HgGeSe (P3m1, #156) / rev-vdW-DF2 / second-order elastic constant C33: 19.20 GPa / second-order elastic constant C44: 10.66 GPa / Poisson's ratio (Voigt–Reuss–Hill average): 0.334 / aggregate compressional wave velocity VP: 1.938 km s⁻¹ / aggregate shear-wave velocity VS: 0.967 km s⁻¹ / Debye temperature ΘD from the average sound velocity: 109.5 K
hcp Tb (P6₃/mmc, #194) / optB88-vdW / second-order elastic constant C33: 84.8 GPa / second-order elastic constant C44: 21.3 GPa / second-order elastic constant C66: 24.5 GPa [experiment: C33 73.3 GPa (295 K, measured values compiled by Hearmon), C44 21.8 GPa (hexagonal, single crystal, 298 K)]
MgIr₂Ga (P4/mmm, #123) / GGA-PBEsol / second-order elastic constant C33: 317.8 GPa / second-order elastic constant C44: 120.4 GPa / Poisson's ratio (Voigt–Reuss–Hill average): 0.282 / aggregate compressional wave velocity VP: 4.941 km s⁻¹ / aggregate shear-wave velocity VS: 2.722 km s⁻¹ / Debye temperature ΘD from the average sound velocity: 375.1 K
Rb₂SeF₄Br₂ (I4/mmm, #139) / GGA-PBEsol / second-order elastic constant C33: 22.52 GPa / second-order elastic constant C44: 3.03 GPa / Poisson's ratio (Voigt–Reuss–Hill average): 0.366 / aggregate compressional wave velocity VP: 2.450 km s⁻¹ / aggregate shear-wave velocity VS: 1.125 km s⁻¹ / Debye temperature ΘD from the average sound velocity: 127.9 K
lillianite Pb₃Bi₂S₆ / vdW-DF3-opt2 / second-order elastic constant C33: 92.8 GPa / second-order elastic constant C44: 5.2 GPa / second-order elastic constant C66: 39.6 GPa
TiWInC (P6₃mc, #186) / GGA-PBEsol / second-order elastic constant C33: 300.4 GPa / second-order elastic constant C44: 114.7 GPa / Poisson's ratio (Voigt–Reuss–Hill average): 0.236 / aggregate compressional wave velocity VP: 5.609 km s⁻¹ / aggregate shear-wave velocity VS: 3.295 km s⁻¹ / Debye temperature ΘD from the average sound velocity: 447.8 K
β-FeB (Pnma) / rev-vdW-DF2 / second-order elastic constant C33: 519 GPa / second-order elastic constant C44: 205 GPa / second-order elastic constant C66: 197 GPa
C11b WSi₂ / HSEsol / second-order elastic constant C33: 618 GPa / second-order elastic constant C44: 236 GPa / second-order elastic constant C66: 231 GPa [experiment: C33 552.3 GPa, C44 211.6 GPa, C66 217.5 GPa]